Q: What does DFT (r2SCAN) give for CrAgGe2 (C2/m)?
A: The atomic volume is 16.7 Å³ per atom.

Task: estimate the DFT (r2SCAN) result for Pd13S2 (P-1).
Answer: atomic volume 15.4 Å³ per atom

Q: What does DFT (r2SCAN) give for δ-Pd2Al3?
A: The atomic volume is 15.9 Å³ per atom.

Q: What does r2SCAN+U give for Sr2NiRuO6 (P4/mnc)?
A: The atomic volume is 12.0 Å³ per atom.

Q: What does DFT (r2SCAN) give for 8H-silicon carbide (-1.5% uniaxial deformation along [1-100])?
A: The atomic volume is 10.2 Å³ per atom.
As measured, unstrained SiC (8-layer polytype, P63mc) has a volume of 10.34 Å³/atom (diffraction).

Q: What does DFT (r2SCAN) give for TiCu4Al (Cmmm)?
A: The atomic volume is 12.7 Å³ per atom.

Q: What does DFT (r2SCAN) give for CuPdTe4 (P2/m)?
A: The atomic volume is 24.6 Å³ per atom.

Task: estimate the MACE-MPA-0 (machine-learned potential) result for TaPt2Ni (I4/mmm) (+3% uniaxial deformation along [001]).
Answer: atomic volume 15.0 Å³ per atom

Task: estimate the r2SCAN+rVV10 result for Ba3As4 (Fdd2).
Answer: atomic volume 32.7 Å³ per atom

Task: estimate the r2SCAN+U+rVV10 result for KTi2Br8 (P-1).
Answer: atomic volume 34.7 Å³ per atom

Task: estimate the SevenNet-l3i5+D3(BJ) (machine-learned potential) result for Te4Sb3AsI4 (Cm).
Answer: atomic volume 34.7 Å³ per atom

Q: What does DFT (r2SCAN) give for KSr8 (I4/mmm)?
A: The atomic volume is 58.3 Å³ per atom.

Task: estimate the SevenNet-l3i5+D3(BJ) (machine-learned potential) result for Lu4SiCCl4 (P2/m).
Answer: atomic volume 22.0 Å³ per atom

Task: estimate the DFT (r2SCAN) result for Sr5In2Sn (I4/mcm).
Answer: atomic volume 38.8 Å³ per atom

Q: What does DFT (r2SCAN) give for CaIrAl4Si2 (P4/mmm)?
A: The atomic volume is 17.9 Å³ per atom.

Q: What does PET-OMat-S (machine-learned potential) give for Hf3Co4Ga (P4/mmm)?
A: The atomic volume is 14.9 Å³ per atom.

Q: What does DFT (r2SCAN) give for B2 rubidium iodide?
A: The atomic volume is 43.6 Å³ per atom.
Measurements on RbI (Fm-3m) find a volume of 49.47 Å³/atom (diffraction).

Task: estimate the DFT-PBEsol result for VZrCN (R3m).
Answer: atomic volume 10.4 Å³ per atom

Task: estimate the DFT (r2SCAN) result for Y2Zr4Zn3N3 (C2/c).
Answer: atomic volume 16.9 Å³ per atom

Q: What does r2SCAN+rVV10 give for Ba4AgZn (P4/mmm)?
A: The atomic volume is 42.7 Å³ per atom.

Task: estimate the DFT (r2SCAN) result for ScTi3Sn2N2 (P3m1).
Answer: atomic volume 15.0 Å³ per atom

Task: estimate the DFT (r2SCAN) result for Ca4RhIr (C2/c).
Answer: atomic volume 26.0 Å³ per atom

Q: What does mBEEF give for LaInTe2 (R3m) (+1% uniaxial deformation along [11-20])?
A: The atomic volume is 38.8 Å³ per atom.

Task: estimate the r2SCAN+U result for AgFe2Mo3O12 (P-1).
Answer: atomic volume 14.3 Å³ per atom